First-principles data

With r²SCAN, we obtain for NpPd2Si2 in I4/mmm an energy above the ground-state hull of 0.0 meV atom⁻¹, an atomization energy per atom of 5.22 eV atom⁻¹, a DOS at EF of 0.56 per eV per atom, a Sommerfeld parameter γ from the bare DOS at EF of 6.55 mJ/(mol K²), a crystallographic density Dx of 9.65 g/cc and a SOC-corrected formation energy of -0.813 eV atom⁻¹.
Calculations on Ba2RhAs in P21/m with r2SCAN+rVV10 yield an energy above the ground-state hull of 67 meV atom⁻¹, an atomization energy per atom of 4.18 eV atom⁻¹, a DOS at EF of 0.07 per eV per atom, a Sommerfeld parameter γ from the bare DOS at EF of 0.64 mJ/(mol K²) and a crystallographic density Dx of 6.35 g/cc.
With r2SCAN+rVV10, we obtain for MnTi2Se6 in C2/m an energy above the ground-state hull of 16 meV atom⁻¹, an atomization energy per atom of 4.36 eV atom⁻¹, a DOS at EF of 0.20 per eV per atom, a Sommerfeld parameter γ from the bare DOS at EF of 4.23 mJ/(mol K²) and a crystallographic density Dx of 5.27 g/cc.
Calculations on Sr3Pd3Si in C2/m with r²SCAN yield an energy above the ground-state hull of 36 meV atom⁻¹, an atomization energy per atom of 3.86 eV atom⁻¹, a DOS at EF of 0.40 per eV per atom, a Sommerfeld parameter γ from the bare DOS at EF of 6.65 mJ/(mol K²) and a crystallographic density Dx of 5.61 g/cc.
With r²SCAN, we obtain for Ti5RuPd4 in P4/mmm an energy above the ground-state hull of 45 meV atom⁻¹, an atomization energy per atom of 5.18 eV atom⁻¹, a DOS at EF of 0.79 per eV per atom, a Sommerfeld parameter γ from the bare DOS at EF of 18.7 mJ/(mol K²) and a crystallographic density Dx of 8.23 g/cc.
With r²SCAN, we obtain for Sc6Te3Se2S in C2/m an energy above the ground-state hull of 38 meV atom⁻¹, an atomization energy per atom of 4.87 eV atom⁻¹, a DOS at EF of 0.13 per eV per atom, a Sommerfeld parameter γ from the bare DOS at EF of 3.6 mJ/(mol K²), a crystallographic density Dx of 5.20 g/cc and a SOC-corrected formation energy of -1.617 eV atom⁻¹.
With r²SCAN, we obtain for ordered Hf0.5Ti0.5Fe2 in P-3m1 an energy above the ground-state hull of 15 meV atom⁻¹, an atomization energy per atom of 5.18 eV atom⁻¹, a DOS at EF of 0.50 per eV per atom, a Sommerfeld parameter γ from the bare DOS at EF of 3.54 mJ/(mol K²), a crystallographic density Dx of 8.94 g/cc and a SOC-corrected formation energy of -0.227 eV atom⁻¹.
Calculations on CuAu-type NiPt with r²SCAN yield an energy above the ground-state hull of 0.0 meV atom⁻¹, an atomization energy per atom of 5.30 eV atom⁻¹, a DOS at EF of 1.01 per eV per atom, a Sommerfeld parameter γ from the bare DOS at EF of 4.74 mJ/(mol K²), a crystallographic density Dx of 16.06 g/cc and a SOC-corrected formation energy of -0.124 eV atom⁻¹. Experimentally, Pt0.5Ni0.5 (alloy, Fm-3m) has a formation enthalpy of -9.264 kJ/mol (298 K, solid solution, from solid Pt and Ni). Experimentally, Pt0.5Ni0.5 (alloy, disordered fcc, Fm-3m) has a Sommerfeld coefficient of 12.81 mJ/(mol K²) (polycrystal, disordered, low-temperature specific heat).
Calculations on Ca3In2 in C2/c with r²SCAN yield an energy above the ground-state hull of 16 meV atom⁻¹, an atomization energy per atom of 2.71 eV atom⁻¹, a DOS at EF of 0.58 per eV per atom, a Sommerfeld parameter γ from the bare DOS at EF of 6.85 mJ/(mol K²) and a crystallographic density Dx of 3.72 g/cc.
With r²SCAN, we obtain for Sc4NCl6 in Pbam an energy above the ground-state hull of 0.0 meV atom⁻¹, an atomization energy per atom of 4.85 eV atom⁻¹, a DOS at EF of 0.39 per eV per atom, a Sommerfeld parameter γ from the bare DOS at EF of 10.2 mJ/(mol K²) and a crystallographic density Dx of 2.76 g/cc.
Calculations on LaAl2 in Imma with r²SCAN yield an energy above the ground-state hull of 56 meV atom⁻¹, an atomization energy per atom of 4.19 eV atom⁻¹, a DOS at EF of 0.67 per eV per atom, a Sommerfeld parameter γ from the bare DOS at EF of 4.77 mJ/(mol K²) and a crystallographic density Dx of 4.43 g/cc. Experiment gives LaAl2 (Fd-3m) a Sommerfeld coefficient of 11.01 mJ/(mol K²) (from the low-temperature heat capacity, on a polycrystal) and a density of 4.74 g/cm³ (X-ray density).
Calculations on LaAgSn in P63/mmc with r²SCAN yield an energy above the ground-state hull of 14 meV atom⁻¹, an atomization energy per atom of 4.06 eV atom⁻¹, a DOS at EF of 0.17 per eV per atom, a Sommerfeld parameter γ from the bare DOS at EF of 1.20 mJ/(mol K²), a crystallographic density Dx of 7.43 g/cc and a SOC-corrected formation energy of -0.710 eV atom⁻¹.
With r2SCAN+rVV10, we obtain for Ge2Te2Se in Cmc21 an energy above the ground-state hull of 79 meV atom⁻¹, an atomization energy per atom of 3.22 eV atom⁻¹, a DOS at EF of 0.45 per eV per atom, a Sommerfeld parameter γ from the bare DOS at EF of 5.25 mJ/(mol K²), a crystallographic density Dx of 6.09 g/cc and a SOC-corrected formation energy of -0.053 eV atom⁻¹.
Calculations on CrMnB in Fddd with r²SCAN yield an energy above the ground-state hull of 59 meV atom⁻¹, an atomization energy per atom of 4.56 eV atom⁻¹, a DOS at EF of 0.77 per eV per atom, a Sommerfeld parameter γ from the bare DOS at EF of 5.40 mJ/(mol K²) and a crystallographic density Dx of 6.98 g/cc.
With r2SCAN+rVV10, we obtain for Sr5Ca2Bi5 in C2/m an energy above the ground-state hull of 90 meV atom⁻¹, an atomization energy per atom of 3.26 eV atom⁻¹, a DOS at EF of 0.27 per eV per atom, a Sommerfeld parameter γ from the bare DOS at EF of 7.6 mJ/(mol K²), a crystallographic density Dx of 5.45 g/cc and a SOC-corrected formation energy of -1.017 eV atom⁻¹.
Calculations on RhPd2Pt9 in P4/mmm with r²SCAN yield an energy above the ground-state hull of 4 meV atom⁻¹, an atomization energy per atom of 5.43 eV atom⁻¹, a DOS at EF of 1.52 per eV per atom, a Sommerfeld parameter γ from the bare DOS at EF of 43.0 mJ/(mol K²), a crystallographic density Dx of 18.94 g/cc and a SOC-corrected formation energy of -0.031 eV atom⁻¹.
With r²SCAN, we obtain for Zr2CuAu in P4mm an energy above the ground-state hull of 26 meV atom⁻¹, an atomization energy per atom of 5.04 eV atom⁻¹, a DOS at EF of 0.54 per eV per atom, a Sommerfeld parameter γ from the bare DOS at EF of 5.12 mJ/(mol K²), a crystallographic density Dx of 9.85 g/cc and a SOC-corrected formation energy of -0.377 eV atom⁻¹.
Calculations on La4Ru2Pt in Cc with r²SCAN yield an energy above the ground-state hull of 43 meV atom⁻¹, an atomization energy per atom of 5.38 eV atom⁻¹, a DOS at EF of 0.61 per eV per atom, a Sommerfeld parameter γ from the bare DOS at EF of 10.08 mJ/(mol K²), a crystallographic density Dx of 8.58 g/cc and a SOC-corrected formation energy of -0.507 eV atom⁻¹.
Calculations on Rb3YTh2Te6 in C2/m with r2SCAN+rVV10 yield an energy above the ground-state hull of 33 meV atom⁻¹, an atomization energy per atom of 4.34 eV atom⁻¹, a DOS at EF of 0.55 per eV per atom, a Sommerfeld parameter γ from the bare DOS at EF of 15.5 mJ/(mol K²), a crystallographic density Dx of 5.84 g/cc and a SOC-corrected formation energy of -1.458 eV atom⁻¹.
Calculations on VRuGe in P-3m1 with r²SCAN yield an energy above the ground-state hull of 72 meV atom⁻¹, an atomization energy per atom of 5.30 eV atom⁻¹, a DOS at EF of 0.64 per eV per atom, a Sommerfeld parameter γ from the bare DOS at EF of 4.53 mJ/(mol K²) and a crystallographic density Dx of 9.11 g/cc.
Calculations on Sr4Au in Pm-3m with r²SCAN yield an energy above the ground-state hull of 8 meV atom⁻¹, an atomization energy per atom of 2.47 eV atom⁻¹, a DOS at EF of 0.71 per eV per atom, a Sommerfeld parameter γ from the bare DOS at EF of 8.40 mJ/(mol K²), a crystallographic density Dx of 3.80 g/cc and a SOC-corrected formation energy of -0.353 eV atom⁻¹.
With r²SCAN, we obtain for Zr2TiAl in Fm-3m an energy above the ground-state hull of 69 meV atom⁻¹, an atomization energy per atom of 5.15 eV atom⁻¹, a DOS at EF of 0.76 per eV per atom, a Sommerfeld parameter γ from the bare DOS at EF of 7.20 mJ/(mol K²) and a crystallographic density Dx of 5.30 g/cc.
With r2SCAN+rVV10, we obtain for Co2IrNb4Se12 in C2/m an energy above the ground-state hull of 42 meV atom⁻¹, an atomization energy per atom of 4.81 eV atom⁻¹, a DOS at EF of 0.20 per eV per atom, a Sommerfeld parameter γ from the bare DOS at EF of 9.1 mJ/(mol K²), a crystallographic density Dx of 6.74 g/cc and a SOC-corrected formation energy of -0.756 eV atom⁻¹.
Calculations on CaLaNi4Ge4 in P4/mmm with r²SCAN yield an energy above the ground-state hull of 6 meV atom⁻¹, an atomization energy per atom of 4.64 eV atom⁻¹, a DOS at EF of 0.73 per eV per atom, a Sommerfeld parameter γ from the bare DOS at EF of 17.1 mJ/(mol K²) and a crystallographic density Dx of 6.93 g/cc.
Calculations on SrPd4As6 in C2/c with r²SCAN yield an energy above the ground-state hull of 0.0 meV atom⁻¹, an atomization energy per atom of 3.80 eV atom⁻¹, a DOS at EF of 0.03 per eV per atom, a Sommerfeld parameter γ from the bare DOS at EF of 0.8 mJ/(mol K²) and a crystallographic density Dx of 7.34 g/cc.
With r²SCAN, we obtain for MgHf2ZrN4 in Imma an energy above the ground-state hull of 31 meV atom⁻¹, an atomization energy per atom of 6.70 eV atom⁻¹, a DOS at EF of 0.21 per eV per atom, a Sommerfeld parameter γ from the bare DOS at EF of 3.92 mJ/(mol K²), a crystallographic density Dx of 9.56 g/cc and a SOC-corrected formation energy of -1.791 eV atom⁻¹.
With r²SCAN, we obtain for RhIr2 in Immm an energy above the ground-state hull of 0.0 meV atom⁻¹, an atomization energy per atom of 6.59 eV atom⁻¹, a DOS at EF of 0.92 per eV per atom, a Sommerfeld parameter γ from the bare DOS at EF of 6.48 mJ/(mol K²), a crystallographic density Dx of 19.24 g/cc and a SOC-corrected formation energy of -0.040 eV atom⁻¹.
With r²SCAN, we obtain for TaNbMo4 in Cmmm an energy above the ground-state hull of 0.0 meV atom⁻¹, an atomization energy per atom of 6.30 eV atom⁻¹, a DOS at EF of 0.41 per eV per atom, a Sommerfeld parameter γ from the bare DOS at EF of 5.88 mJ/(mol K²), a crystallographic density Dx of 11.14 g/cc and a SOC-corrected formation energy of -0.151 eV atom⁻¹.
With r²SCAN, we obtain for CaRhIrSi2 in I-4m2 an energy above the ground-state hull of 0.0 meV atom⁻¹, an atomization energy per atom of 5.84 eV atom⁻¹, a DOS at EF of 0.26 per eV per atom, a Sommerfeld parameter γ from the bare DOS at EF of 3.05 mJ/(mol K²), a crystallographic density Dx of 7.81 g/cc and a SOC-corrected formation energy of -1.030 eV atom⁻¹.
Calculations on Ti4C3As in P63/mmc with r²SCAN yield an energy above the ground-state hull of 2 meV atom⁻¹, an atomization energy per atom of 6.56 eV atom⁻¹, a DOS at EF of 0.46 per eV per atom, a Sommerfeld parameter γ from the bare DOS at EF of 8.72 mJ/(mol K²) and a crystallographic density Dx of 5.38 g/cc.
Calculations on Ni2RhIr2 in P-3m1 with r²SCAN yield an energy above the ground-state hull of 76 meV atom⁻¹, an atomization energy per atom of 5.74 eV atom⁻¹, a DOS at EF of 1.09 per eV per atom, a Sommerfeld parameter γ from the bare DOS at EF of 12.85 mJ/(mol K²), a crystallographic density Dx of 15.53 g/cc and a SOC-corrected formation energy of 0.048 eV atom⁻¹.
Calculations on SrAg2Al in Pnma with r²SCAN yield an energy above the ground-state hull of 31 meV atom⁻¹, an atomization energy per atom of 3.04 eV atom⁻¹, a DOS at EF of 0.31 per eV per atom, a Sommerfeld parameter γ from the bare DOS at EF of 2.92 mJ/(mol K²) and a crystallographic density Dx of 5.97 g/cc.